Crystal; Space group; Case; Theory; Result; experiment
Na2Fe(CO3)2; R-3; -; r2SCAN; formation enthalpy -1.68 eV per atom; -
HfZrCAs; P3m1; -; PBEsol; lowest Γ-point phonon frequency excluding acoustic modes (imaginary reported as negative) 146.9 cm⁻¹; -
In3Ga3Se5Te; Cm; -; PBEsol+D3(BJ); calculated bandgap energy 0.40 eV; -
CsCl4; I41/amd; -; r²SCAN+rVV10; "calculated density 2.92 g/cc; cohesive energy E_c 2.07 eV per atom; density of states at the Fermi level 0.343 per eV per atom"; -
Ni4Zn3Ge5; P-43m; wavelength: 633, thickness: 10; PBEsol; "smallest principal value of ħω_p 6.56 eV; intermediate principal plasma energy normalized to the largest 1; reflectance at 633 nm 57 %; plasmonic quality factor −ε_1/ε_2 at 633 nm 0.27; CIE L* 80; CIELAB a* 0.00"; -
RbPt2Se3; R-3m; -; r²SCAN+rVV10; cell volume per atom 26.2 Å³ per atom; -
Zr2Re6Pt; Immm; -; r2SCAN; total magnetic moment per atom 0.00 μ_B/atom; -
CaNiSi3; Cmmm; -; r2SCAN; "calculated density 3.65 g/cc; cohesive energy E_c 4.64 eV per atom; density of states at the Fermi level 0.282 per eV per atom"; -
Hf2TiCrN4; P2/m; (100) in-plane biaxial strain of +3%, no out-of-plane cell relaxation; PBE; total magnetic moment per atom 0.18 μ_B/atom; -
FeV2SbO8; Cmmm; transition: Néel; r²SCAN+U fit to orders, Monte Carlo; antiferromagnetic ordering temperature T_N by total-energy mapping 140 K; -
zinc-blende BP; F-43m; at 2 GPa; TPSS; calculated bandgap energy 1.36 eV; BP (zinc blende, F-43m) at ambient pressure: band gap = 2.0 eV
ThB12; Fm-3m; -; PBEsol, Reuss's bound at 300 K; PBEsol-calculated K_Reuss at 300 K 229.3 GPa; -
V4Os2BeSi; P1; -; r2SCAN; cell volume per atom 12.5 Å³ per atom; -
InAl2P2As; I-4m2; -1.5% (001) biaxial strain; revTPSS; cell volume per atom 22.7 Å³ per atom; -
MnIrGa; I-4m2; -; r2SCAN; formation enthalpy -0.35 eV per atom; -
Rb2Ni5Se5; I4/m; -; PBEsol; formation enthalpy -0.48 eV per atom; -
Pd3Zn4; R-3; -; r2SCAN; "calculated density 9.85 g/cc; energy relative to competing phases 28 meV per atom; cohesive energy E_c 3.10 eV per atom; density of states at the Fermi level 0.27 per eV per atom"; -
cubic ZrV2O7; Pa-3; -; r2SCAN; low-frequency dielectric constant 16.8; static permittivity = 15.8 (298 K, above 10 MHz, ceramic with some porosity)
KInTe2; I4/mcm; -; HSE06; "calculated E_g^dir 2.07 eV; calculated SOC-corrected band gap 1.64 eV; calculated density 4.79 g/cc; energy relative to competing phases -67 meV per atom"; -
B2 RuAl; -; -; PW91; "electronic DOS in a window of about ±0.2 eV centered on the Fermi energy 0.808 states/eV per atom; ⟨v_F⟩ 5.469 10⁵ m/s; Voigt–Reuss–Hill shear modulus 105.4 GPa; aggregate Young's modulus Y (VRH) 270.0 GPa; elastic modulus C11 318.4 GPa; elastic modulus C12 148.8 GPa"; shear modulus = 106 GPa (polycrystal, experimental column of Table 8), Young's modulus = 267 GPa
CaCu3Zn2; Amm2; -; r2SCAN; "total solar absorptance of a smooth, flat surface 21 %; plasmonic quality factor −ε_1/ε_2 at 800 nm 2.52; reflectance at 800 nm 87 %; luminous transmittance in daylight (10 nm film) 48 %; difference in %R between polarizations (λ = 800 nm) 13 points; intermediate principal plasma energy normalized to the largest 0.74"; -
PaVB2; Pnma; -; r2SCAN; "net transport spin polarization along the majority-spin direction 0.0 %; minimum directional plasma frequency 1.72 eV; highest Drude plasma frequency along any direction 1.92 eV; resistivity–MFP product 25.2 10⁻¹⁶ Ω m²; resistivity–mean free path product along the most favorable axis 22.3 10⁻¹⁶ Ω m²; product of bulk resistivity and mean free path along the least favourable axis 27.2 10⁻¹⁶ Ω m²"; -
CuTlTe2; I-42d; -; PBEsol; lowest Γ-point phonon frequency excluding acoustic modes (imaginary reported as negative) 36.63 cm⁻¹; -
PdGe2Te4; R-3m; -; r2SCAN; formation enthalpy -0.17 eV per atom; -